Computed values

Q: What does r2SCAN meta-GGA give for La2NiSiN (space group No. 11)?
A: The plasma frequency is 2.27 eV, the rms Fermi velocity is 2.82 ×10⁵ m/s, the resistivity times mean free path is 30.2 ×10⁻¹⁶ Ω m², the lowest plasma frequency is 1.20 eV, the highest plasma frequency is 3.50 eV and the resistivity times mean free path along best axis is 13.7 ×10⁻¹⁶ Ω m².

Task: estimate the r²SCAN+rVV10 result for orthorhombic Fe3C(010)/rhombohedral Al2O3(01-12).
Answer: shortest distance across 1.96 Å and interface dipole -0.06 eV

Q: What does r2SCAN meta-GGA give for Rb2NaPuOF5 (space group No. 107)?
A: The nearest neighbours (Pu–O) is 1.93 Å, the nearest neighbours (Pu–F) is 2.23 Å, the nearest neighbours (Na–F) is 2.26 Å and the nearest neighbours (Rb–F) is 3.13 Å.

Q: What does B3LYP give for Ta (tantalum) (space group No. 229)?
A: The magnetic moment is 0.00 μB per atom.

Q: What does r2SCAN meta-GGA give for intermetallic Hf5Fe4Pt (space group No. 123)?
A: The elastic constant (C11) is 282 GPa, the elastic constant (C12) is 86.1 GPa, the elastic constant (C13) is 105 GPa, the elastic constant (C33) is 289 GPa, the elastic constant (C44) is 58.1 GPa and the elastic constant (C66) is 62.3 GPa.

Q: What does DFT (PBEsol) give for intermetallic Ir3Ga2Al (space group No. 123)?
A: The lowest optical phonon at the zone centre (negative if imaginary) is 72.58 cm⁻¹, the resistivity from phonons at 300 K (in the basal plane) is 10.58 μΩ cm, the resistivity from phonons at 300 K (along c) is 10.60 μΩ cm, the electron-phonon coupling constant λ is 0.161 and the electrons' mean free path at 300 K is 27.03 nm.

Q: What does DFT (PBEsol) give for the copper hafnium sulfide CuHf3S6 (space group No. 157)?
A: The bulk modulus is 57 GPa.

Task: estimate the r²SCAN+rVV10 with HSE06 band edges result for monolayer SnS on Ni(111) (remark: this method failed a lab check: a barrier's change between two contacts, against spectra).
Answer: electron barrier 0.692 eV and hole barrier 1.446 eV

Task: estimate the r2SCAN meta-GGA result for the copper osmium oxide CuOsO4 (space group No. 13).
Answer: states at Fermi level with spin-orbit coupling 0.43 per eV per atom and cohesive energy with spin-orbit coupling 4.81 eV/atom

Q: What does r²SCAN+rVV10 give for demicheleite-(I) (bismuth sulfoiodide) (space group No. 62) (calculated at 300 K)?
A: The lattice thermal conductivity (a) is 0.46 W/(m K), the lattice thermal conductivity (b) is 2.7 W/(m K) and the lattice thermal conductivity (c) is 0.59 W/(m K).

Task: estimate the r²SCAN+rVV10 result for Ba2SnS4 (space group Ama2).
Answer: energy above hull 13 meV/atom, cohesive energy 4.58 eV/atom, density 4.13 g/cm³ and formation energy with spin-orbit coupling -1.692 eV/atom
In the lab, Ba2SnS4 (α, monoclinic, P21/c) shows a density of 4.24 g/cm³ (calculated from lattice parameters, X-ray).

Task: estimate the r²SCAN with HSE06 band edges result for N_O in HfGeO4 (hafnium germanate) (space group No. 88) (remark: further charges may be stable).
Answer: transition level above valence band (+3/+2) 0.98 eV, transition level below conduction band (+3/+2) 5.23 eV, transition level above valence band (+2/0) 1.49 eV, transition level below conduction band (+2/0) 4.72 eV, transition level above valence band (0/-1) 2.36 eV and transition level below conduction band (0/-1) 3.85 eV

Task: estimate the r²SCAN+rVV10 with HSE06 band edges result for orthorhombic BiCuS2(001) deposited on SnSe(010) (Cmcm).
Answer: valence offset (film less substrate) -1.08 eV

Q: What does r2SCAN meta-GGA give for orthorhombic cesium dihydrogen arsenate?
A: The mean phonon frequency (Cs) is 59 cm-1, the mean phonon frequency (H) is 1548 cm-1, the mean phonon frequency (As) is 306 cm-1 and the mean phonon frequency (O) is 436 cm-1.

Task: estimate the r²SCAN+U+rVV10 result for C4H6MnO6 (space group No. 19).
Answer: elastic constant (C11) 69.8 GPa, elastic constant (C12) 29.3 GPa, elastic constant (C13) 22.7 GPa, elastic constant (C22) 50.2 GPa, elastic constant (C23) 26.5 GPa and elastic constant (C33) 33.5 GPa

Q: What does r²SCAN+rVV10 with HSE06 band edges give for a hexagonal Ru(0001) contact on tetragonal SnO2(110) (remark: this method failed a lab check: a barrier's change between two metals on one substrate)?
A: The electron barrier is -0.00534 eV and the hole barrier is 2.86 eV.

Task: estimate the r²SCAN+rVV10 result for Ta2PtTe6 (space group C2/m).
Answer: unscreened plasma energy of free electrons 2.36 eV, least unscreened plasma energy over polarisations 1.22 eV, lowest plasmon 18.33 eV, sunlight absorbed by an opaque piece 58 %, daylight through a 10 nm film 42 % and width of hyperbolic range 0.00 eV

Q: What does r²SCAN0 give for MgFe2O4 (space group Imma)?
A: The calculated least direct gap is 4.61 eV.

Q: What does PET-OMat-S (machine-learned potential) give for intermetallic CrNi7 (space group No. 123)?
A: The elastic constant C44 is 132.1 GPa, the Poisson's ratio (Hill average) is 0.292, the longitudinal speed of sound in a polycrystal is 5.951 km/s, the transverse speed of sound in a polycrystal is 3.225 km/s and the elastic Debye temperature is 484.1 K.

Task: estimate the r2SCAN meta-GGA result for intermetallic Ba3Au2Ga4 (space group No. 12).
Answer: reflectance (450 nm) 34 %, reflectance (550 nm) 56 %, reflectance (633 nm) 57 % and reflectance (650 nm) 58 %

Task: estimate the HSE06 hybrid DFT result for orthorhombic silver niobate (space group No. 57).
Answer: calculated band gap 3.16 eV
Experiment gives AgNbO3 (Pbcm) an optical gap of 2.8 eV (roughly, at an unstated temperature, by optical absorption, on a polycrystal).

Q: What does r²SCAN+rVV10 give for LaGaTe2 (space group R-3m)?
A: The gap slope with pressure is -192 meV/GPa, the calculated gap slope with log volume is 6.20 eV, the calculated least direct gap slope with log volume is 3.62 eV and the hydrostatic bulk modulus is 32.3 GPa.

Task: estimate the r²SCAN+rVV10 result for hexagonal Ni3N(0001)/tetragonal Sr2TiO4(001).
Answer: shortest distance across 1.96 Å and interface dipole 3.56 eV

Q: What does r2SCAN meta-GGA give for intermetallic La6CuCd (space group No. 174)?
A: The volume is 31.3 Å³ per atom.